formula	space group	case	lab value	functional	remark	result
β-TaNO	-	-	smallest direct gap 2.67 eV (powder, optical)	r²SCAN-L	-	calculated smallest direct gap 2.330 eV
CdZnSeTe	Cc	-	-	r²SCAN	-	calculated smallest direct gap 1.283 eV
Y2SSeH2	P-3m1	(11-20) surface, 9.4 Å film	-	GGA-PBEsol	-	calculated smallest direct gap 1.786 eV
SrPdO3	P63mc	-	-	HSE	-	calculated smallest direct gap 3.668 eV; hole mass (harmonic mean over directions) 2.393 m_e
SnSb4Se7	P-3m1	-	-	HSE	-	calculated smallest direct gap 0.289 eV
InAlN2	Pna21	-	Al0.5In0.5N (alloy, wurtzite, P63mc): optical gap 2.56 eV (film, sputtered on sapphire, degenerate n-type 10^20-10^21 cm-3, Burstein-Moss shifted)	HSE	-	calculated smallest direct gap 2.828 eV
CaMg2S3	P-3m1	-	-	DFT-LDA	-	calculated smallest direct gap 3.172 eV
AuS2TaO7	Cmcm	-	-	rev-vdW-DF2	-	calculated smallest direct gap 1.366 eV
Na2PbHgCl6	R3	uniaxial strain ∥ [1-100]: +1.5%	-	HSE	-	calculated smallest direct gap 3.760 eV
MgBiS2Br (100) surface	C2/m	12.6 Å thick film	-	rMS-RPBEl	-	calculated smallest direct gap 1.599 eV
Rb4Al5In	Imm2	+2% biaxial strain in the (001) plane	-	GGA-PBEsol	doubtful: the gap is so narrow that the bands may be crossed or inverted	calculated smallest direct gap 0.192 eV
Pt3PdSe8	R-3m	sheet, 2 layers	-	HSE06+D3(BJ)	-	calculated smallest direct gap 1.189 eV
Ga4NP2As	Pmm2	lattice parameters set to Al4NP2As values	-	HSE	-	calculated smallest direct gap 1.103 eV
BeCdSe2 (100) surface	Pmn21	9.7 Å thick film	-	HSE	-	calculated smallest direct gap 2.982 eV
Ti2Sn2Te3SSe4	P1	+2.4% shear strain between [010] and [001]	-	PBEsol0	-	calculated smallest direct gap 1.750 eV
lithium aluminum selenide	I-42d	-	LiAlSe2 (Pna21): band gap 3.6 eV (powder, optical band gap)	r²SCAN+D3(BJ)-ATM	-	calculated smallest direct gap 3.502 eV
MgZnSSe	Pm	(001)-plane biaxial strain: -0.8%	-	HSE	-	calculated smallest direct gap 3.148 eV
K2HfF4BrCl	Cm	under 6 GPa pressure	-	BLYP	-	calculated smallest direct gap 4.822 eV
Sr2SSe	R-3m	-	-	DFT-LDA	-	calculated smallest direct gap 2.527 eV
ZnHF	Pmn21	lattice parameters set to MgHF values	-	evGW0@PBEsol	-	calculated smallest direct gap 4.787 eV; median energy of the optical transitions 8.407 eV
Pb4CdS5	R-3m	-	-	revPBE0	-	calculated smallest direct gap 1.768 eV; shear modulus (Hill average) 20.76 GPa; Young's modulus (Hill average) 55.67 GPa; elastic constant C11 82.18 GPa; elastic constant C12 49.95 GPa; elastic constant C13 42.85 GPa
Zn2SSe	P-4m2	-	-	SCAN	-	calculated smallest direct gap 2.148 eV
Al2SnTe	I-42d	-	-	DD-r²SCANH	-	calculated smallest direct gap 1.771 eV
Sn2Zn3Te2O3	P1	-	-	GGA-PBEsol	-	calculated smallest direct gap 0.730 eV
tin disulfide	R-3m	-	SnS2 (CdI2 type, P-3m1): smallest direct gap 2.88 eV (single crystal, forbidden direct transitions, optical absorption)	HSE06+D3(BJ)	-	calculated smallest direct gap 2.530 eV
Cu3VSe3Te	R3m	-	-	AM05+U	-	calculated smallest direct gap 1.273 eV
stannite Cu2CdSiTe4	I-42m	-4.5% biaxial strain in the (100) plane, other dimensions held	-	GGA-PBEsol	-	calculated smallest direct gap 0.582 eV
SbSe2	C2/m	(001)-plane biaxial strain: -2%	-	DD-RSH-CAM	-	calculated smallest direct gap 1.305 eV
monoclinic Cu2SiS3	-	-	band gap 2.56 eV (powder)	PBE0	-	calculated smallest direct gap 3.232 eV
MnInSi	Pnma	lattice parameters set to MnAlSi values	-	optB88-vdW	-	calculated smallest direct gap 0.623 eV
Ga5H9	I4mm	-	-	HSEsol	-	calculated smallest direct gap 3.434 eV; median energy of the optical transitions 6.333 eV
Mg2Pb3S3Se2	Imm2	-	-	HSE	-	calculated smallest direct gap 1.275 eV